Calculations on a neutral lead vacancy defect in lead zirconium titanium oxide Pb<sub>2</sub>ZrTiO<sub>6</sub> [P4mm, tetragonal] (μ_Pb at the Pb-rich limit) with r2SCAN meta-GGA yield a formation energy before geometry optimization of 5.62 eV and a change in total magnetization of 0.0 Bohr magnetons.

In experiments on HgSe (F-43m), the bulk modulus is 51.66 GPa (ultrasonic elastic constants). Calculations on tiemannite (HgSe) with vdW-DF3-opt2 yield a bulk modulus K of 47 GPa.

Calculations on the lithium manganese oxide LiMn<sub>4</sub>O<sub>8</sub> [P2<sub>1</sub>2<sub>1</sub>2<sub>1</sub>, orthorhombic] (T/K = 600) with r2SCAN+U yield a lattice thermal conductivity along the a axis of 6.2 W m⁻¹ K⁻¹, a LTC along the b-axis of 6.2 W m⁻¹ K⁻¹ and a c-axis lattice thermal conductivity of 6.3 W m⁻¹ K⁻¹.

Calculations on triclinic RbTiSn2Cl8 [P-1] with r2SCAN+U+rVV10 yield an energy above the convex hull of 29 meV/atom, a crystallographic density D<sub>x</sub> of 3.27 g/cm3 and an energy of formation including the spin-orbit interaction of -1.574 eV/atom.

With BLYP, we obtain for the cesium rhodium fluoride Cs<sub>3</sub>RhF<sub>6</sub> [R-3, rhombohedral] (remark: doubtful: it includes the strain energy of another functional's geometry) an enthalpy of formation of -2.5 eV/atom.

With SevenNet-0+D3(BJ) (machine-learned potential), we obtain for ZrHfGe<sub>2</sub>O<sub>8</sub> [Cm, monoclinic] a lowest zone-centre optic mode frequency (negative when imaginary) of 76.24 cm^-1.

With r2SCAN meta-GGA, we obtain for intermetallic Zr<sub>3</sub>NbZn<sub>4</sub> [P4/mmm, tetragonal] a number of 4d electrons per zirconium atom in filled states of 3.5, an occupied Zr 4d band centre relative to E<sub>F</sub> of -1.78 eV, a number of 4d electrons per niobium atom in filled states of 4.8, an occupied Nb 4d band centre relative to E<sub>F</sub> of -1.92 eV, a number of 3d electrons per zinc atom in filled states of 9.9 and an occupied Zn 3d band centre relative to E<sub>F</sub> of -7.34 eV.

Calculations on Al<sub>6</sub>PAs<sub>5</sub> [P-4m2, tetragonal] with r2SCAN meta-GGA yield a conduction-band effective mass of 0.31 m_e.

Calculations on the lanthanum thorium titanium nitride La<sub>2</sub>Th<sub>2</sub>TiN<sub>5</sub> [Immm, orthorhombic] with r2SCAN meta-GGA yield an enthalpy of formation of -1.7 eV/atom.

Calculations on intermetallic Sc<sub>2</sub>PtAu [Pmc2<sub>1</sub>, orthorhombic] with r2SCAN meta-GGA yield a Sc 3d partial density of states at the Fermi level per eV per Sc atom of 0.81, a Pt 5d partial density of states at the Fermi level per eV per Pt atom of 0.10 and an Au 5d partial density of states at the Fermi level per eV per Au atom of 0.048.

With r2SCAN+rVV10, we obtain for C<sub>12</sub>H<sub>10</sub>N<sub>2</sub>S<sub>2</sub> [P2<sub>1</sub>, monoclinic] a 46 component of the elastic stiffness tensor in Voigt notation of -1.2 GPa.

Calculations on holes in ZnIn2SnP4 [I-42m] with r2SCAN + spin-orbit coupling yield a thermopower S with 1e+18 carriers/cm³ at 600 K of 627 μV K⁻¹, a thermopower S with 1e+19 carriers/cm³ at 600 K of 429 μV K⁻¹, a thermopower S with 1e+20 carriers/cm³ at 600 K of 240 μV K⁻¹ and a thermopower S with 1e+21 carriers/cm³ at 600 K of 87 μV K⁻¹.

With r2SCAN+rVV10, we obtain for a tetragonal WSi<sub>2</sub>(110)/hexagonal Tl(0001) stack a work of separation (WoS) of 1.61 J/m², a minimum interfacial distance of 2.74 angstrom and a contact potential difference (CPD) of 0.66 eV.

Measurements on YAlO3 (P63/mmc) find a volume of 12.34 Å³/atom (diffraction). Calculations on the yttrium aluminum oxide YAlO<sub>3</sub> [Pnma, orthorhombic] with BEEF-vdW yield a V/N of 10 Å³/atom.

Calculations on the (001) surface of Sc2BiO [P4/nmm] with r2SCAN+rVV10 yield a work function of 3.3 eV.

Calculations on monoclinic LaGeO2(PO4) [P2/c] with r2SCAN+rVV10 yield a calculated band gap E<sub>g</sub> of 4.5 eV.

Calculations on CaHf(BO3)2 [R-3] with r2SCAN meta-GGA yield an enthalpy of formation of -3.2 eV/atom.

With r2SCAN meta-GGA, we obtain for the rubidium calcium neptunium oxide Rb<sub>2</sub>Ca<sub>2</sub>NpO<sub>6</sub> [C2/m, monoclinic] an effective electron mass at 2° to the a direction of 14 m_e, a b-axis electron effective mass of 18 m_e and an effective electron mass at 2° to the ab-plane normal of 48 m_e.

With B3LYP, we obtain for the magnesium zinc oxide MgZn<sub>3</sub>O<sub>4</sub> [Cm, monoclinic] a total magnetic moment per atom of 0.0 μB per atom.

Calculations on an interstitial hydrogen atom next to a titanium vacancy defect in rutile (TiO<sub>2</sub>) with HSE06 hybrid DFT (remark: sensitive to the host's soft mode; the host may rearrange around v_Ti–H_i(+1); the host may rearrange around v_Ti(0)) yield a binding energy of the complex (positive if bound) for Fermi level at the host's own trapped hole's level of 0.39 eV.

With r2SCAN meta-GGA, we obtain for WMoIrPt [Pmmm] a DOS at the Fermi level (SOC included) of 0.52 per eV per atom.

Calculations on intermetallic LaIrCuZn [R3m, rhombohedral] with r2SCAN meta-GGA yield a 11 component of the elastic stiffness tensor in Voigt notation of 148 GPa, a 12 component of the elastic stiffness tensor in Voigt notation of 71.5 GPa, a 13 component of the elastic stiffness tensor in Voigt notation of 65.4 GPa, a 33 component of the elastic stiffness tensor in Voigt notation of 125 GPa, a 44 component of the elastic stiffness tensor in Voigt notation of 22.9 GPa and a 14 component of the elastic stiffness tensor in Voigt notation of -1.6 GPa.

With PBEsol + spin-orbit coupling, we obtain for Sc<sub>2</sub>SbSe [Pmmn, orthorhombic] an ω<sub>p</sub> (E ∥ a) of 2.8 eV, a plasma frequency along the b axis of 3.7 eV and a plasma frequency ω<sub>p</sub> along c of 3.2 eV.

With r2SCAN meta-GGA, we obtain for the cesium copper sulfide CsCuS [Cmcm, orthorhombic] (uniaxial strain ε = +2.4% along [010]) (remark: without LO-TO splitting) a maximum zone-center phonon frequency (no LO-TO splitting) of 418 cm^-1.